composition	unit-cell volume (experimental)
Rb2SnO2 (P212121, 20 atoms per cell, diffraction)	482 Å³, or 24.10 Å³ per atom
Tb2FeSi2 (C2/m, Z = 4, diffraction)	384.8 Å³, or 19.24 Å³ per atom
ZnSe (F-43m, Z = 4, 300 K)	182.4 Å³, or 22.80 Å³ per atom
C10H8MnN6Se2 (C2/m, Z = 2, 293 K, diffraction)	707.9 Å³, or 13.11 Å³ per atom